Compound & Space group & Case & experiment & Functional & Remark & Result \\
\hline
triclinic CuEu$_{2}$Ge$_{4}$O$_{12}$ & P-1 & - & - & r²SCAN+U & - & Ge–O nearest-neighbor distance 1.73 Å; Cu–O nearest-neighbor distance 1.95 Å; Eu–O nearest-neighbor distance 2.29 Å \\
rhombohedral La$_{3}$O$_{6}$Y & R-3 & Zr$_{\mathrm{La}}$ center, in the growth environment that most promotes this defect & - & r²SCAN with HSE06 band edges & - & formation energy (charge +1, Fermi level at VBM) -3.37 eV; formation energy (charge 0, Fermi level at VBM) 1.57 eV; formation energy (charge -1, Fermi level at VBM) 6.82 eV \\
cubic HfZn$_{3}$ & Pm-3m & - & - & HISS & - & elastic stiffness coefficient c$_{44}$ 86.84 GPa; Hill-averaged Poisson ratio 0.366; aggregate compressional wave velocity V$_{P}$ 3.950 km/s; polycrystalline transverse sound velocity 1.814 km/s; Debye temperature Θ$_{D}$ from the average sound velocity 239.7 K \\
triclinic Li$_{4}$PTe & P-1 & - & - & r2SCAN meta-GGA & - & energy above the hull (EAH) 53 meV per atom; cohesive energy 2.91 eV per atom; D$_{calc}$ 2.60 g/cm^3; energy of formation including the spin-orbit interaction -0.910 eV per atom \\
B1 potassium fluoride & - & - & highest zone-centre phonon = 185.8 cm⁻¹ & BLYP & without LO-TO splitting & maximum zone-center phonon frequency (no LO-TO splitting) 162 1/cm \\
orthorhombic Cu$_{3}$S$_{2}$Te$_{2}$V & Cmm2 & - & - & r2SCAN meta-GGA & - & rms displacement of Cu along the a axis at 298 K 0.110 Å; b-axis RMS displacement of Cu at 298 K 0.116 Å; rms displacement of Cu along c at 298 K 0.116 Å; rms displacement of V along the a axis at 298 K 0.079 Å; b-axis RMS displacement of V at 298 K 0.084 Å; rms displacement of V along c at 298 K 0.085 Å \\
tetragonal Rh$_{2}$YZr$_{2}$ & I4/mmm & - & - & r2SCAN meta-GGA & - & volume-normalized absorption cross section of a small nanosphere in water (400–700 nm) 14 μm²/μm³; volume-normalized absorption cross section of a small nanosphere in water (700–1350 nm) 5.9 μm²/μm³ \\
tetragonal AgRuW$_{2}$ & P4/mmm & - & - & SCAN & - & calculated E$_{gap}$ 0.00 eV \\